Simulation summary

MgZnO2 (P-4m2, No. 115), under biaxial strain of -1.6% in the (100) plane; rigid-ion Morse (force field); elastic strain energy: 3.729 meV/atom; mean biaxial stress (tension positive): -3.078 GPa
C54 TiSi2 (Fddd), +0.75% uniaxial strain along [010]; PBEsol; theoretical band-gap energy: 0.00 eV; vs expt.: unstrained TiSi2 (Fddd): band gap = 0 eV (a metal, no gap)
BaSr2S3 (I4/mmm, No. 139); r2SCAN; mean atomic volume: 29.6 Å3/atom
KNaSn2I6 (R3, No. 146); r2SCAN; ρ_calc: 4.07 g/cm3; cohesive energy of the solid: 2.53 eV atom⁻¹